First-principles data

Compound; Symmetry; Case; Theory; Remark; Result; measured
Y2NiSb4; P-4m2; -; r²SCAN+rVV10; -; "reflectance (450 nm) 38 %; reflectance (550 nm) 45 %; reflectance (633 nm) 58 %; reflectance (650 nm) 59 %"; -
Ag2 Cd1 Se3 Si1 Te1; No. 8; -; r²SCAN+rVV10; -; "bulk over shear modulus 3.57; longitudinal sound speed 3.43 km/s; transverse sound speed 1.55 km/s; mean sound speed 1.74 km/s; Debye temperature 174 K; minimum lattice thermal conductivity 0.41 W/(m K)"; -
La1 Ni4 Sn2 Y1; No. 187; -; r²SCAN; -; "unscreened plasma energy of free electrons 4.69 eV; least unscreened plasma energy over polarisations 3.73 eV; lowest plasmon 13.15 eV; plasmonic quality −ε1/ε2 at 633 nm 0.14; sunlight absorbed by an opaque piece 44 %; daylight through a 10 nm film 36 %"; -
CuZnF4; C2/c; -; r²SCAN; -; "mean on site force constant (Cu) 243 N/m; mean on site force constant (Zn) 171 N/m; mean on site force constant (F) 124 N/m"; -
Au1 Rh2 Zr1; No. 123; -; r²SCAN; -; "sizes of spin moments (with spin-orbit coupling, Rh) 0.19 μB; net spin moment (with spin-orbit coupling) 0.35 μB per formula unit"; -
Ba1 Lu1 N7 Si4; No. 186; -; HSE06; -; theoretical band gap 4.26 eV; -
Ca1 P1 Pt5; No. 123; -; r²SCAN; -; "elastic constant (C11) 271 GPa; elastic constant (C12) 191 GPa; elastic constant (C13) 120 GPa; elastic constant (C33) 294 GPa; elastic constant (C44) 40.6 GPa; elastic constant (C66) 130 GPa"; -
Ba1 Cu1 F6 Pd1; No. 5; -; r²SCAN shifted to the HSE06 gap; -; "refractive index at 589 nm (at 28° from c) 1.50; refractive index at 589 nm (at 30° from a) 1.54; refractive index at 589 nm (along b) 1.55"; -
rutile magnesium difluoride; No. 136; -; r²SCAN; -; volume 10.8 Å³ per atom; volume = 10.88 Å³/atom (diffraction)
Ge1 Pb1 Se1 Sn2 Te3; No. 6; -; TASK; doubtful; hole mass (harmonic mean over directions) 0.109 m_e; -
Cs1 Fe1 O6 Os1; No. 149; -; r²SCAN+U; -; "mean Bader basin volume (Cs) 36.8 Å³; mean Bader basin volume (Fe) 7.8 Å³; mean Bader basin volume (Os) 9.2 Å³; mean Bader basin volume (O) 15.7 Å³"; -
BeSnSi2As4; I-4; -; r²SCAN; -; theoretical band gap 0.00 eV; -
Bi2TeI; R-3m; holes; r²SCAN with spin–orbit coupling; The undoped crystal's own electrons and holes change the coefficient by 10 μV/K or more up to 10²⁰ per cm³ at 300 K, up to 10²⁰ at 600 K and up to 10²¹ at 900 K, and the second set's often at heavier doping and lower temperature too. Those values, of which some even have their sign reversed, hang on the overlap, and on giving electrons and holes the same relaxation time. r2SCAN can close a real gap. HSE06 gives these bands no gap; "Seebeck coefficient at 600 K (doping 1e+19 per cm³) -2 μV/K; Seebeck coefficient at 600 K (doping 1e+20 per cm³) 20 μV/K; Seebeck coefficient at 600 K (doping 1e+21 per cm³) 30 μV/K"; -
Co1 Th6 Tl2; No. 189; -; r²SCAN; -; "field gradient Vzz (Co) 3.53 ×10²¹ V/m²; field gradient's asymmetry (Co) 0.00; quadrupole coupling size (Co) 35.8 MHz; highest NQR line (Co) 7.68 MHz; field gradient Vzz (Tl) 31.4 ×10²¹ V/m²; field gradient's asymmetry (Tl) 0.00"; -
Na2YbCl4; I4/mmm; -; AM05; 4f levels left out; hole mass (harmonic mean over directions) 2.229 m_e; -
Al1 C2 Ti2 V2 Zn1; No. 44; -; MACE-MPA-0 (machine-learned potential); -; bulk modulus 154 GPa; -
C1 Ga3 N3 Si1; No. 6; -; HSE06+D3; -; volume 10.8 Å³ per atom; -
Ag1 Na1 Te1; No. 67; -; PBEsol+D3(BJ); doubtful: it includes the strain energy of another functional's geometry; formation energy -0.26 eV per atom; -
FeInGaO4; Imma; -; r²SCAN+U; -; "field gradient Vzz (Ga) -1.53 ×10²¹ V/m²; field gradient's asymmetry (Ga) 0.88; quadrupole coupling size (Ga) 6.35 MHz; highest NQR line (Ga) 3.56 MHz"; -
Ta5 W4 Zn1; No. 123; -; r²SCAN; -; "nearest neighbours (Ta–W) 2.75 Å; nearest neighbours (Ta–Zn) 2.76 Å"; -
Ge1 Ir2 Se5; No. 10; electron carriers; r²SCAN with spin–orbit coupling; The undoped crystal's own electrons and holes change the coefficient by 10 μV/K or more up to 10¹⁸ per cm³ at 600 K and up to 10¹⁹ at 900 K, and the second set's often at heavier doping and lower temperature too. Those values hang on the gap, and on giving electrons and holes the same relaxation time. r2SCAN usually makes a gap too narrow. HSE06 gives these bands a gap of 1.30 eV; "Seebeck coefficient at 300 K (doping 1e+18 per cm³) -523 μV/K; Seebeck coefficient at 300 K (doping 1e+19 per cm³) -326 μV/K; Seebeck coefficient at 300 K (doping 1e+20 per cm³) -138 μV/K; Seebeck coefficient at 300 K (doping 1e+21 per cm³) -33 μV/K"; -
Ba1 Ni1 S4 Sc2; No. 63; -; HSE06; -; "theoretical least direct gap 0.77 eV; theoretical band gap with spin-orbit coupling 0.66 eV; theoretical least direct gap with spin-orbit coupling 0.75 eV"; -
β-ruthenium tetraphosphide; -; C substituting for P (C_P), Wyckoff position 2i (0.27, 0.43, 0.45); r²SCAN with HSE06 band edges; further charges may be stable; "zero phonon line (electron capture at charge 0) 1.10 eV; relaxation energy (electron capture at charge 0) 0.35 eV; mean phonon energy (electron capture at charge 0) 30 meV; lower bound on the Huang Rhys factor (electron capture at charge 0) 11.7; classical barrier to nonradiative capture (electron capture at charge 0) 0.40 eV; emission peak if radiative (electron capture at charge 0) 0.75 eV"; -
Ir5 Mo2 Pt1; No. 38; -; r²SCAN; -; "elastic constant (C11) 650 GPa; elastic constant (C12) 210 GPa; elastic constant (C13) 228 GPa; elastic constant (C22) 612 GPa; elastic constant (C23) 216 GPa; elastic constant (C33) 595 GPa"; -